DFT results

BaLa2BeO5 (space group P21/c) | r²SCAN | electrons per atom (filled shells, Ba 5p) 5.8 | band centre from the valence band top (filled shells, Ba 5p) -10.68 eV | electrons per atom (filled shells, La 5d) 1.2 | band centre from the valence band top (filled shells, La 5d) -2.10 eV | electrons per atom (filled shells, La 4f) 0.2 | band centre from the valence band top (filled shells, La 4f) -1.24 eV
Si0.923Ti0.077C (space group F-43m), random alloy | r²SCAN | volume 11 Å³/atom
Ti3O5 (space group P2/c) | r2SCAN+U | energy of formation -3.2 eV/atom; vs lab value: Ti3O5 (α): formation enthalpy = -2460 kJ/mol (298 K)
PuI4 (space group P-1) | r2SCAN+rVV10 shifted to the HSE06 gap | calculated onset above band gap 0.16 eV | onset of direct absorption at 10 per μm 0.80 eV | direct absorption at 589 nm 7.8 per μm | efficiency of an ideal solar cell 0.5 μm thick by direct absorption 5.9 %
Cr4CuO12 (space group C2) | r2SCAN+U | magnetisation 0.050 T | spin polarisation at Fermi level 100 %
NiBaF6 (space group R-3m), (11-20) surface plane, terminated by 2 F, with BaNiF2 beneath | r2SCAN+U | filled surface states above valence top 0.18 eV | tensile surface stress averaged over directions 0.6 N/m
Ga3CuLa (space group I4mm), (101) surface plane, La-terminated, with Ga and Ga beneath | r²SCAN | work function 2.3 eV
Zr0.78Al0.13Ta0.09 metallic glass | r²SCAN (remark: a learned potential made the glass) | density 6.897 g/cm³ | mean coordination 12.263 | mean bond length 3.138 Å | formation energy 0.001 eV/atom
CsTlSe (space group C2/m) | PET-OMat-S (machine-learned potential) | shear modulus (Hill average) 4.27 GPa | Young's modulus (Hill average) 11.45 GPa | Poisson's ratio (Hill average) 0.343 | longitudinal speed of sound in a polycrystal 1.840 km/s | transverse speed of sound in a polycrystal 0.900 km/s | elastic Debye temperature 85.42 K
ZnCd6MgSe8 (space group I-4m2), neutral zinc-on-cadmium antisite, 32-atom cell | SCAN0 | calculated widest gap near the Fermi level 2.574 eV | calculated gap between filled and empty levels 2.574 eV
3R-NbSe2 (space group R3m), -1% uniaxial strain along [11-20] | rVV10 | volume 23 Å³/atom; vs lab value: unstrained NbSe2 (R3m): volume = 21.62 Å³/atom (diffraction)
GaCuLaGe2 (space group I-4m2) | r²SCAN | quadrupole coupling size (Cu) 9.96 MHz | highest NQR line (Cu) 4.98 MHz | field gradient Vzz (Ga) -0.78 ×10²¹ V/m² | field gradient's asymmetry (Ga) 0.00 | quadrupole coupling size (Ga) 3.22 MHz | highest NQR line (Ga) 1.61 MHz
C6H20CuN10 (space group P-1) | r2SCAN+rVV10 shifted to the HSE06 gap | onset of direct absorption at 1 per μm 3.79 eV | calculated onset above band gap 0.21 eV | onset of direct absorption at 10 per μm 5.79 eV | direct absorption at 589 nm 0.00 per μm | efficiency of an ideal solar cell 0.5 μm thick by direct absorption 0.2 %
Ni6YAs4 (space group P-6m2) | r²SCAN | absorption of a small sphere in water (400 to 700 nm) 16 μm²/μm³ | absorption of a small sphere in water (700 to 1350 nm) 7.4 μm²/μm³
BeP2 (space group C2/c), P vacancy, site 4e at 0 0.07 0.25 | r2SCAN with HSE06 band edges (remark: further charges may be stable) | unpaired electrons (charge +1) 0.00 | unpaired electrons (charge 0) 1 | unpaired electrons (charge -1) 0.00
Ca3ZrSi2O9 (space group P21/c) | r²SCAN (remark: without LO-TO splitting) | top optical phonon 1048 cm-1
orthorhombic Ga2Se3, neutral gallium-site vacancy, 45-atom cell | GGA-PBEsol (remark: doubtful: the moment doesn't fit the electron count, so bands are partly filled on this k-mesh) | net spin moment of the cell 1.772 μB | largest spin moment on one atom 0.478 μB
Fe2NbY (space group P4/mmm) | r²SCAN | resistivity times mean free path along worst axis 28.8 ×10⁻¹⁶ Ω m²
RhMn2N (space group R-3m) | r²SCAN | largest spin moment within a sphere 3.22 μB
orthorhombic TiBaO3, +5.4% shear strain between [001] and [010] | PBEsol+D3(BJ)-ATM (remark: doubtful) | calculated band gap 1.9 eV; vs lab value: unstrained TiBaO3 (tetragonal, P4mm): band gap = 3.2 eV (approximate)
RbNaZnTe2 (space group C2/c) | r2SCAN+rVV10 | nearest neighbours (Zn–Te) 2.66 Å | nearest neighbours (Na–Te) 3.02 Å | nearest neighbours (Rb–Te) 3.63 Å
CaLaAlO4 (space group I4mm) | r²SCAN | elastic constant (C11) 283 GPa | elastic constant (C12) 98.9 GPa | elastic constant (C13) 132 GPa | elastic constant (C33) 230 GPa | elastic constant (C44) 103 GPa | elastic constant (C66) 120 GPa
MgB12C2 (space group C2/c) | r²SCAN | highest phonon frequency 1113 cm-1 | mean phonon frequency 714 cm-1 | Debye temperature of the mean phonon frequency 1370 K | widest phonon gap 23 cm-1 | zero point energy 132.8 meV/atom | isochoric specific heat at 298 K 0.904 J/(g K)
delafossite CoPdO2, +0.8% biaxial strain in the (10-10) plane | PBEsol+DMFT | largest lasting moment of a d shell in the paramagnet 0.094 μB | largest instantaneous moment of a d shell 1.035 μB | mass enhancement of the quasiparticles 1.259
Ti4Re2OsPd (space group P4/mmm) | r²SCAN | net moment 0.0 μB/atom
Cu3YO3 (space group R-3c) | r²SCAN | energy of formation -1.6 eV/atom
ordered Ga0.875Al0.125Sb (space group F-43m), gallium-site silicon, site 4a at 0 0 0 | HSE | transition level above valence band (+1/0) 0.93 eV | transition level below conduction band (+1/0) 0.00 eV
SrAl2Ge2 (space group P-3m1), neutral Al vacancy, Al-rich | r²SCAN | defect formation energy 2.3 eV
Hf3NbAl2C2 (space group P3m1) | r²SCAN | shear modulus 116 GPa | Young's modulus 279 GPa | Poisson ratio 0.20 | density 9.18 g/cm³ | hydrostatic bulk modulus 154 GPa | universal anisotropy index 0.05
Bi2Cd (space group C2/m) | r2SCAN+rVV10 | plasma frequency 5.72 eV | rms Fermi velocity 8.95 ×10⁵ m/s | resistivity times mean free path 14.5 ×10⁻¹⁶ Ω m² | lowest plasma frequency 4.74 eV | highest plasma frequency 6.90 eV | resistivity times mean free path along best axis 10.9 ×10⁻¹⁶ Ω m²
HfSc3K3S8 (space group R-3m) | HSE | calculated band gap 2.5 eV
RbLiAg2Br4 (space group I222) | HSE | calculated least direct gap 3.68 eV | calculated band gap with spin-orbit coupling 2.50 eV